DFT results

Po3Br (P-1) / r²SCAN+rVV10 / formation energy relative to the convex hull 52 meV per atom / cohesive energy (E_coh) 2.35 eV per atom / DOS at the Fermi level 0.04 per eV per atom / bare electronic specific heat coefficient γ 0.36 mJ/(mol K²) / density ρ 8.04 g/cm3 / SOC-corrected formation energy -0.143 eV per atom
SnLa3Te2 (No. 71) / r²SCAN+rVV10 / formation energy relative to the convex hull 0.0 meV per atom / cohesive energy (E_coh) 5.13 eV per atom / DOS at the Fermi level 0.37 per eV per atom / bare electronic specific heat coefficient γ 5.16 mJ/(mol K²) / density ρ 6.34 g/cm3 / SOC-corrected formation energy -1.602 eV per atom
Ru5MoZr2B2 (No. 127) / r2SCAN / formation energy relative to the convex hull 0.0 meV per atom / cohesive energy (E_coh) 6.69 eV per atom / DOS at the Fermi level 0.29 per eV per atom / bare electronic specific heat coefficient γ 6.8 mJ/(mol K²) / density ρ 9.83 g/cm3
Ni2Y3 (No. 148) / r2SCAN / formation energy relative to the convex hull 29 meV per atom / cohesive energy (E_coh) 4.61 eV per atom / DOS at the Fermi level 1.07 per eV per atom / bare electronic specific heat coefficient γ 12.65 mJ/(mol K²) / density ρ 5.66 g/cm3 [observed: Ni2Y3 (P41212): density = 5.52 g/cm³ (X-ray density, X-ray diffraction)]
GaZn5Ir4 (No. 12) / r2SCAN / formation energy relative to the convex hull 84 meV per atom / cohesive energy (E_coh) 4.13 eV per atom / DOS at the Fermi level 0.23 per eV per atom / bare electronic specific heat coefficient γ 5.5 mJ/(mol K²) / density ρ 14.19 g/cm3 / SOC-corrected formation energy -0.238 eV per atom
PuThNa2Se4 (No. 10) / r²SCAN+rVV10 / formation energy relative to the convex hull 37 meV per atom / cohesive energy (E_coh) 4.65 eV per atom / DOS at the Fermi level 0.29 per eV per atom / bare electronic specific heat coefficient γ 5.44 mJ/(mol K²) / density ρ 6.53 g/cm3 / SOC-corrected formation energy -1.740 eV per atom
ThCr2Si2-type Pd2BaAs2 / r2SCAN / formation energy relative to the convex hull 25 meV per atom / cohesive energy (E_coh) 4.02 eV per atom / DOS at the Fermi level 0.43 per eV per atom / bare electronic specific heat coefficient γ 5.00 mJ/(mol K²) / density ρ 7.80 g/cm3 [observed: Sommerfeld coefficient = 6.1 mJ/(mol K²) (by heat capacity, on single crystals)]
TiZr3As4 (No. 156) / r2SCAN / formation energy relative to the convex hull 7 meV per atom / cohesive energy (E_coh) 5.41 eV per atom / DOS at the Fermi level 0.38 per eV per atom / bare electronic specific heat coefficient γ 7.12 mJ/(mol K²) / density ρ 6.55 g/cm3